Ir4Ga8B (I41/acd) by DFT-r2SCAN -> average volume per atom 14.8 Å³/atom; vs expt.: volume = 14.76 Å³/atom (diffraction)
PbSiN2 (I-42d) by PET-MAD-S 1.6 (machine-learned potential) -> average volume per atom 13.4 Å³/atom
CaCdO2 (No. 123) by DFT-HSE06 -> average volume per atom 13.4 Å³/atom
As4O6 (No. 63) by r2SCAN+rVV10 -> average volume per atom 21.1 Å³/atom; vs expt.: As4O6 (P21/c): volume = 16.56 Å³/atom (diffraction)
alpha-AgGaO2 (R-3m), -2% uniaxial strain along [0001] by r2SCAN+D4 -> average volume per atom 11.8 Å³/atom; vs expt.: unstrained AgGaO2 (Pna21): volume = 13.59 Å³/atom (293 K, diffraction)
CdHgS2 (C2) by HSE06+D3(BJ) -> average volume per atom 21.4 Å³/atom
CsLaTe2 (No. 160), -1.2% axial strain in the [11-20] direction by DFT-PBEsol -> average volume per atom 41.5 Å³/atom
YZrGe (No. 129) by vdW-DF-cx -> average volume per atom 22.5 Å³/atom
Th3P4-type La3Te4 by r2SCAN+rVV10 -> average volume per atom 32.2 Å³/atom; vs expt.: volume = 31.79 Å³/atom (diffraction)
ErNbRuOs (No. 216) by DFT-r2SCAN -> average volume per atom 17.1 Å³/atom
C2H6Zn (No. 14), at 8 GPa by rVV10 -> average volume per atom 7.1 Å³/atom
Ca3Au9In2 (Immm) by DFT-r2SCAN -> average volume per atom 21.6 Å³/atom
PrRe2 (No. 194) by DFT-r2SCAN -> average volume per atom 19.7 Å³/atom
Ca3Zn2Ge2 (No. 12) by DFT-r2SCAN -> average volume per atom 23.3 Å³/atom
CoRh2Te6 (No. 12) by r2SCAN+rVV10 -> average volume per atom 23.6 Å³/atom
CoAsO4 (No. 12) by HSE06+D3(BJ) -> average volume per atom 10.1 Å³/atom